First-principles data

Compound; Symmetry; Case; Theory; Remark; Result; observed
UFe₄Al₈; I4/mmm; -; DFT (r2SCAN); -; "small-sphere absorption in water over the 400–700 nm range 14 μm²/μm³; small-sphere absorption in water over the 700–1350 nm range 3.9 μm²/μm³"; -
MgBe₄TeSe₄; P2₁; -; hybrid DFT (HSE06); -; "calculated smallest direct band-gap energy E_g,dir 4.10 eV; calculated band gap including spin-orbit coupling 3.74 eV"; -
B3AlAsSb3; R3m; -; DFT (PBEsol); -; density of states within about 0.2 eV of the Fermi energy 0.201 states/eV per atom; -
Li₃Co₃TaO₇; R3; -; hybrid DFT (HSE06); -; calculated E_gap 4.1 eV; -
Sr₃Zn₂Sn₄; C2/m; -; DFT (r2SCAN); -; electronic density of states N(E_F) with SO coupling 0.24 per eV per atom; -
La₂AlSi; Amm2; -4.5% biaxial (010) strain at constant perpendicular cell length; DFT (r2SCAN); -; "average nearest-neighbour interatomic distance 2.799 Å; min. Al–1NN distance 2.535 Å; longest center-to-vertex distance in the Al coordination polyhedron 2.536 Å"; -
K₃CaHP₂O₈(100); C2/m; outermost layer O, subsurface K, from the bulk band edges; hybrid DFT (HSE06); -; conduction band minimum below the vacuum level 1.1 eV; -
HfNb3B4; Pmm2; -; DFT (r2SCAN); metallic, and in good metals electrons carry most of the heat; "B/G 1.27; compressional wave velocity 7.64 km s⁻¹; transverse sound velocity 4.73 km s⁻¹; average sound velocity 5.22 km s⁻¹; Debye temperature θ_D 683 K; minimum lattice thermal conductivity 1.8 W/mK"; -
Zr₄TaN₄; I4/m; -; SCAN; -; heat of formation -1.7 eV atom⁻¹; -
MnCo2Ru; P4/mmm; -; DFT (r2SCAN); -; "saturation magnetic polarisation J_s 0.20 T; P(E_F) -78 %"; -
platinum digermanide; Pnnm; -; DFT (r2SCAN); -; "spin polarization P of the electric current (P < 0 for minority spin) 0.00 %; lowest intraband plasma frequency over all polarization directions 3.89 eV; maximum plasma frequency over all directions 5.15 eV; resistivity–mean free path product 16.9 10⁻¹⁶ Ω m²; resistivity–mean free path product along the most favorable axis 13.6 10⁻¹⁶ Ω m²; ρ × λ (worst-case axis) 19.7 10⁻¹⁶ Ω m²"; -
Sr₂Ca₃As₄; P2₁/c; -; DFT (r2SCAN); -; r2SCAN gap without SOC 0.70 eV; -
Rb₂KTlCl₆; P2₁/c; -; r2SCAN+rVV10; -; "Bader volume averaged over Rb sites 28.7 Å3; Bader volume averaged over K sites 20.3 Å3; Bader volume averaged over Tl sites 17.4 Å3; Bader volume averaged over Cl sites 35.3 Å3"; -
Pd₄Zn₅Al; C2/m; -; DFT (r2SCAN); -; density of electronic states at ε_F 0.28 per eV per atom; -
Ti₂NbAl₉; I4/mmm; neutral vacancy on the Ti sublattice, 48-atom supercell, referenced to the pure elements; PET-MAD-S 1.6 (machine-learned potential); -; ΔE_f 2.9 eV; -
SbAsTe₃; Pnma; -; r2SCAN+rVV10; -; "As–Te nearest-neighbor distance 2.79 Å; Sb–Te nearest-neighbor distance 2.83 Å"; -
HgZn₂S₃; Fdd2; vacancy on the S sublattice, crystallographic site 16b, atomic coordinates (0.02, 0.42, 0.62); r2SCAN with HSE06 band edges; further charges may be stable; "(0/+2) charge transition level above the VBM 0.85 eV; (0/+2) charge transition level below the CBM 1.26 eV"; -
1T-platinum diselenide; -; -; r2SCAN+rVV10; -; "elastic constant C11 181 GPa; elastic constant C12 57.4 GPa; elastic constant C13 30.4 GPa; elastic constant C33 23.1 GPa; elastic constant C44 26.2 GPa; elastic constant C14 -16.9 GPa"; PtSe2 (layered, P-3m1): C33 = 31.8 GPa (film, low-frequency Raman and coherent phonon spectroscopy)
TiPSe; Immm; -; DFT (PBEsol); -; cell volume per atom 16 A^3/atom; -
Mn₃FePd₄; P2/m; ε_biax = +0.5% in the (001) plane; vdW-DF2; -; "density of states within about 0.2 eV of the Fermi energy 0.675 states/eV per atom; spin polarization around the Fermi energy -54.21 %; largest single-site spin moment (m_max) 3.741 Bohr magnetons"; -
Al₂SbTe₄; P4/nnc; -; r2SCAN+rVV10; -; "density-of-states mass of conduction electrons 3.9 mₑ; effective density of states at the conduction band edge at 300 K 2e+20 cm⁻³; energy separation to the next conduction band 0.00 eV; effective mass (holes) 0.71 mₑ; hole density-of-states effective mass 1.4 mₑ; effective density of states in the valence band at 300 K 4.3e+19 cm⁻³"; -
Sc₂Hf₂Sn₂N; I4/mmm; -; DFT (r2SCAN); -; "absorptive part of the interband relative permittivity at 0.5 eV 38; absorptive part of the interband relative permittivity at 0.75 eV 23; absorptive part of the interband relative permittivity at 1 eV 31; absorptive part of the interband relative permittivity at 1.25 eV 23; absorptive part of the interband relative permittivity at 1.5 eV 17; absorptive part of the interband relative permittivity at 2 eV 16"; -
Ra₂FeThO₆; Fm-3m; -; r2SCAN+U; -; electronic density of states N(E_F) with SO coupling 0.16 per eV per atom; -
ZrB₁₂/BP(110) stack; -; -; DFT (r2SCAN); -; interfacial energy 1.84 J m⁻²; -